Calculated properties

| formula | space group | system | method | remark | result | expt. |
|---|---|---|---|---|---|---|
| AlNiCu4 | P4/mmm | - | PBEsol+DMFT | - | electronic specific-heat coefficient γ 8.328 mJ/(mol K²) | - |
| PbReO4Cl | Pmn21 | - | r2SCAN meta-GGA | - | vibrational contribution to the entropy at 50 K 42.0 J/(mol K); vibrational contribution to the entropy at 100 K 92.4 J/(mol K); vibrational contribution to the entropy at 200 K 166.6 J/(mol K); vibrational contribution to the entropy at 298 K 218.4 J/(mol K); vibrational contribution to the entropy at 600 K 324.1 J/(mol K); vibrational contribution to the entropy at 1000 K 408.8 J/(mol K) | - |
| SrCa2MgRh | P4/mmm | - | r2SCAN meta-GGA | - | distance to the convex hull 84 meV atom⁻¹; atomization energy per atom 2.81 eV atom⁻¹; DOS at E_F 0.63 per eV per atom; band value of the electronic specific heat coefficient 7.45 mJ/(mol K²); mass density 3.05 g/cm³ | - |
| SrPd2Ge | P63/mmc | - | r2SCAN meta-GGA | - | distance to the convex hull 42 meV atom⁻¹; atomization energy per atom 4.16 eV atom⁻¹; DOS at E_F 0.49 per eV per atom; band value of the electronic specific heat coefficient 4.64 mJ/(mol K²); mass density 7.11 g/cm³ | - |
| ZrTi2Co9 | R-3m | - | r2SCAN meta-GGA | - | distance to the convex hull 50 meV atom⁻¹; atomization energy per atom 4.96 eV atom⁻¹; DOS at E_F 1.04 per eV per atom; band value of the electronic specific heat coefficient 29.3 mJ/(mol K²); mass density 7.89 g/cm³ | - |
| amorphous antimony-tellurium-selenium (15 at.% Sb, 10 at.% Te and 75 at.% Se) | - | - | r²SCAN+rVV10 | a learned potential made the glass | vibrational contribution to the entropy at 300 K 5.51 k_B per atom; energy of zero-point motion 22.1 meV atom⁻¹ | - |
| Zr2PdSb | P21/m | - | r2SCAN meta-GGA | - | distance to the convex hull 93 meV atom⁻¹; atomization energy per atom 5.24 eV atom⁻¹; DOS at E_F 0.65 per eV per atom; band value of the electronic specific heat coefficient 6.16 mJ/(mol K²); mass density 8.04 g/cm³; formation energy with SOC -0.731 eV atom⁻¹ | - |
| Y2Ag3Si | Fmmm | - | r2SCAN meta-GGA | - | distance to the convex hull 87 meV atom⁻¹; atomization energy per atom 3.98 eV atom⁻¹; DOS at E_F 0.57 per eV per atom; band value of the electronic specific heat coefficient 8.10 mJ/(mol K²); mass density 6.86 g/cm³ | - |
| Ni3Pt2Cu | C2/m | - | r2SCAN meta-GGA | - | distance to the convex hull 45 meV atom⁻¹; atomization energy per atom 4.95 eV atom⁻¹; DOS at E_F 0.99 per eV per atom; band value of the electronic specific heat coefficient 14.04 mJ/(mol K²); mass density 13.97 g/cm³; formation energy with SOC -0.072 eV atom⁻¹ | - |
| a-Si19.2Al10.3P4.8O65.8 | - | - | r²SCAN+rVV10 | a learned potential made the glass | vibrational contribution to the entropy at 300 K 1.72 k_B per atom; energy of zero-point motion 102 meV atom⁻¹ | - |
| Bi2MgHfO6 | R3 | - | r2SCAN meta-GGA | - | C_V at 50 K 46 J/(mol K); C_V at 100 K 96 J/(mol K); C_V at 200 K 169 J/(mol K); C_V at 298 K 204 J/(mol K); C_V at 600 K 236 J/(mol K); C_V at 1000 K 244 J/(mol K) | - |
| Ti2Ru3Al (110) surface | P4/mmm | 8.6 Å slab | PBEsol+DMFT | - | electronic specific-heat coefficient γ 11.346 mJ/(mol K²) | - |
| KBiP2Se6 | P21 | - | r²SCAN+rVV10 | - | C_V at 50 K 103 J/(mol K); C_V at 100 K 167 J/(mol K); C_V at 200 K 213 J/(mol K); C_V at 298 K 230 J/(mol K); C_V at 600 K 244 J/(mol K); C_V at 1000 K 247 J/(mol K) | - |
| Y4Ag3Sn | I4/mmm | - | r2SCAN meta-GGA | - | distance to the convex hull 47 meV atom⁻¹; atomization energy per atom 4.00 eV atom⁻¹; DOS at E_F 0.60 per eV per atom; band value of the electronic specific heat coefficient 11.28 mJ/(mol K²); mass density 6.72 g/cm³; formation energy with SOC -0.457 eV atom⁻¹ | - |
| La3CuGa10 | Pmmm | - | r2SCAN meta-GGA | - | distance to the convex hull 3 meV atom⁻¹; atomization energy per atom 3.76 eV atom⁻¹; DOS at E_F 0.31 per eV per atom; band value of the electronic specific heat coefficient 10.2 mJ/(mol K²); mass density 6.73 g/cm³ | - |
| cubic Laves phase SrIr2 | - | - | r2SCAN meta-GGA | - | distance to the convex hull 52 meV atom⁻¹; atomization energy per atom 5.67 eV atom⁻¹; DOS at E_F 0.63 per eV per atom; band value of the electronic specific heat coefficient 4.44 mJ/(mol K²); mass density 13.73 g/cm³; formation energy with SOC -0.332 eV atom⁻¹ | Sommerfeld coefficient 15.51 mJ/(mol K²) (by heat capacity, on a polycrystal) |
| Rb2GeSi3O9 | P63/m | - | r2SCAN meta-GGA | - | vibrational contribution to the entropy at 50 K 22 J/(mol K); vibrational contribution to the entropy at 100 K 75 J/(mol K); vibrational contribution to the entropy at 200 K 182 J/(mol K); vibrational contribution to the entropy at 298 K 270 J/(mol K); vibrational contribution to the entropy at 600 K 476 J/(mol K); vibrational contribution to the entropy at 1000 K 651 J/(mol K) | - |
| Hf2Ti4NiSb | Pm | - | PBEsol+DMFT | - | electronic specific-heat coefficient γ 17.480 mJ/(mol K²) | - |
| Hf5AuSb3 | P63/mcm | - | r2SCAN meta-GGA | - | distance to the convex hull 0.0 meV atom⁻¹; atomization energy per atom 5.35 eV atom⁻¹; DOS at E_F 0.37 per eV per atom; band value of the electronic specific heat coefficient 7.92 mJ/(mol K²); mass density 12.87 g/cm³; formation energy with SOC -0.600 eV atom⁻¹ | - |
| Fe2CrCSn | P4/mmm | - | PBEsol+DMFT | - | electronic specific-heat coefficient γ 65.40 mJ/(mol K²) | - |
| Y2CoSi | Amm2 | - | r2SCAN meta-GGA | - | distance to the convex hull 73 meV atom⁻¹; atomization energy per atom 4.91 eV atom⁻¹; DOS at E_F 0.65 per eV per atom; band value of the electronic specific heat coefficient 6.16 mJ/(mol K²); mass density 5.07 g/cm³ | - |
| RbMgP | P4/nmm | - | r²SCAN+rVV10 | - | C_V at 50 K 22.2 J/(mol K); C_V at 100 K 44.4 J/(mol K); C_V at 200 K 63.6 J/(mol K); C_V at 298 K 69.3 J/(mol K); C_V at 600 K 73.5 J/(mol K); C_V at 1000 K 74.4 J/(mol K) | - |
| a-Nb12.3La12Hf9O66.7 | - | - | r²SCAN+rVV10 | a learned potential made the glass | vibrational contribution to the entropy at 300 K 2.62 k_B per atom; energy of zero-point motion 64.1 meV atom⁻¹ | - |
| scheelite-type YVO4 | I41/a | - | PET-OMAD-S (machine-learned potential) | - | mean linear expansion coefficient α at 300 K 6.766 ppm/°C; Grüneisen constant γ at 300 K 1.139; constant-pressure heat capacity (Cp) at 300 K 112.80 J/(mol K); standard entropy at 298.15 K 110.10 J/(mol K) | YVO4 (I41/amd): linear thermal expansion coefficient 7.3 10⁻⁶/K, heat capacity 104 J/(mol K) (single crystal, 300 K) |